Benchmark for RuAl2 (Fddd)

Density: calculated: r²SCAN+rVV10 6.28 g/cm³; GGA-PBEsol 6.26 g/cm³; r2SCAN meta-GGA 6.244 g/cm³; HSE06 hybrid DFT 6.298 g/cm³; GGA-PBE 6.11 g/cm³ | experiment: 6.206 g/cm³ (X-ray)
Debye temperature: calculated: PET-OMAD-S (machine-learned potential) 541.5 K; HISS 626.8 K; r2SCAN meta-GGA 592 K; HSE06 hybrid DFT 606 K; GGA-PBE 563.3 K; vdW-DF2 528.9 K; MACE-MPA-0 (machine-learned potential) 555.1 K; GGA-PBEsol 578.3 K; PET-OMat-S (machine-learned potential) 532 K; DFT-LDA 589 K | experiment: 520 K (orthorhombic TiSi2 type, ceramic, from elastic constants, ultrasonic pulse echo)
Heat capacity at 300 K: calculated: DFT-LDA 64.77 J/(K mol RuAl2); r2SCAN meta-GGA 64.68 J/(K mol RuAl2); PET-OMAD-S (machine-learned potential) 65.49 J/(K mol RuAl2); GGA-PBEsol 65.04 J/(K mol RuAl2) | experiment: 62.01 J/(mol K) (heat capacity, orthorhombic TiSi2 type, ceramic, 300 K, laser flash)
Band gap: calculated: MS2 0.20 eV; HSE06 hybrid DFT 0.59 eV; LAK 0.28 eV; PBEsol+DMFT 0.00 eV; TM 0.16 eV; rSCAN 0.20 eV; GGA-PBE 0.08 eV; HSE12 0.80 eV; r²SCANh 0.60 eV; GW (G0W0 from HSE06) 1.10 eV; HSE03 0.44 eV; HISS 0.75 eV; r2SCAN meta-GGA 0.17 eV; sX-LDA 0.20 eV | experiment: 0.3 eV (polycrystal, 95% dense, Arrhenius fit of resistivity above 500 K)
Lattice thermal conductivity at 300 K: calculated: r2SCAN meta-GGA 18 W/(m K) | experiment: 13 W/(m K) (thermal conductivity, polycrystal, 89% dense, 295 K, total conductivity of a poor electrical conductor)